{"formula": "NbWMoS6", "sg": "P3m1", "xc": "PBEsol+DMFT", "linear specific heat coefficient γ [mJ/(mol K²)]": 6.633}
{"formula": "Rh2CoPtAl4", "sg": "R-3m, #166", "case": "+2% (0001) biaxial strain, out-of-plane dimension fixed", "xc": "PBEsol+DMFT", "linear specific heat coefficient γ [mJ/(mol K²)]": 33.064}
{"formula": "Mg3CuAu2", "sg": "Cmmm, #65", "xc": "r2SCAN meta-GGA", "energy above the convex hull [meV/atom]": 41, "cohesive energy [eV/atom]": 3.07, "density of states at the Fermi level [per eV per atom]": 0.28, "unrenormalised electronic heat capacity coefficient [mJ/(mol K²)]": 3.96, "density ρ [g/cm³]": 8.75, "formation energy per atom including spin-orbit coupling [eV/atom]": -0.434}
{"formula": "La2PdGa8", "sg": "P4/mmm, #123", "xc": "r2SCAN meta-GGA", "energy above the convex hull [meV/atom]": 156, "cohesive energy [eV/atom]": 3.65, "density of states at the Fermi level [per eV per atom]": 0.39, "unrenormalised electronic heat capacity coefficient [mJ/(mol K²)]": 10.0, "density ρ [g/cm³]": 6.90}
{"formula": "La14InAl", "sg": "P4/mmm, #123", "xc": "r2SCAN meta-GGA", "energy above the convex hull [meV/atom]": 29, "cohesive energy [eV/atom]": 3.95, "density of states at the Fermi level [per eV per atom]": 1.01, "unrenormalised electronic heat capacity coefficient [mJ/(mol K²)]": 38.2, "density ρ [g/cm³]": 6.24}
{"formula": "SrPbCo4C4", "sg": "I422, #97", "xc": "PBEsol+DMFT", "linear specific heat coefficient γ [mJ/(mol K²)]": 15.42}
{"formula": "monoclinic NiP2", "measured": "standard entropy 73.3 J/(mol K) (298 K); NiP2 (cubic pyrite type, Pa-3): heat capacity 66.96 J/(mol K) (ceramic, 303.64 K, calorimetry with 4He cooling)", "xc": "DFT (PBEsol)", "lowest q = 0 optical phonon frequency ν_opt (minus sign if imaginary) [cm⁻¹]": 98.08, "direction-averaged CLTE at 300 K [10⁻⁶/K]": 2.783, "Grüneisen parameter at 300 K": 0.339, "isobaric heat capacity Cp at T = 300 K [J/(mol K)]": 62.10, "entropy (298.15 K) [J/(mol K)]": 64.56}
{"formula": "HoAuSn", "sg": "P63mc, #186", "xc": "r2SCAN meta-GGA", "remark": "4f levels left out", "energy above the convex hull [meV/atom]": 64, "density of states at the Fermi level [per eV per atom]": 0.11, "unrenormalised electronic heat capacity coefficient [mJ/(mol K²)]": 0.81, "density ρ [g/cm³]": 11.47, "formation energy per atom including spin-orbit coupling [eV/atom]": -0.907}
{"formula": "AlCrNi2C", "sg": "P4/mmm, #123", "xc": "PBEsol+DMFT", "linear specific heat coefficient γ [mJ/(mol K²)]": 32.410}
{"formula": "Hf4ZrGa", "sg": "C2/m, #12", "xc": "r2SCAN meta-GGA", "energy above the convex hull [meV/atom]": 105, "cohesive energy [eV/atom]": 5.81, "density of states at the Fermi level [per eV per atom]": 0.85, "unrenormalised electronic heat capacity coefficient [mJ/(mol K²)]": 11.94, "density ρ [g/cm³]": 11.56, "formation energy per atom including spin-orbit coupling [eV/atom]": -0.146}
{"formula": "LaCu2O4", "sg": "I41/a, #88", "xc": "PBEsol+DMFT", "linear specific heat coefficient γ [mJ/(mol K²)]": 14.252}
{"formula": "Ca2Pt2ZnAl", "sg": "Ibam, #72", "xc": "r2SCAN meta-GGA", "energy above the convex hull [meV/atom]": 29, "cohesive energy [eV/atom]": 4.35, "density of states at the Fermi level [per eV per atom]": 0.42, "unrenormalised electronic heat capacity coefficient [mJ/(mol K²)]": 6.00, "density ρ [g/cm³]": 7.51, "formation energy per atom including spin-orbit coupling [eV/atom]": -0.898}